Computed values

When Sc4Sb2AsP (P-3m1) is calculated with r2SCAN+SOC, the volume per atom is 22.5 Å³ per atom. We ran B3PW91 on K3SbTe3 (R3m) and found that its volume per atom is 42.0 Å³ per atom. Experiment gives K3SbTe3 (P213) a volume of 40.09 Å³/atom (diffraction).